First-principles data

r2SCAN+D4 gives ε-FeSi a spin magnetic moment of Fe of 0.10 Bohr magnetons.
revPBE+D3 gives B1 FeO a spin magnetic moment of Fe of 3.32 Bohr magnetons. Experiment gives it an ordered moment of 4.03 μB (for Fe, for the composition Fe₀.₉₉O, at 8 K, by neutron diffraction, on a powder).